First-principles data

Crystal  Symmetry  System  Method  Result  observed
LaNi2P2  I4/mmm  at 2.5 GPa  LDA  V/N 14.4 A^3/atom  LaNi2P2 (I4/mmm) at ambient pressure: volume 15.47 Å³/atom (diffraction)
CsNaS  P4₂/mmc  -  HSE06  density ρ 2.830 g/cc; average nearest-neighbor distance 3.296 Å; unit cell dimension a 5.397 Å; c 7.572 Å; average distance from the Na site to its 4 nearest neighbors 3.296 Å  -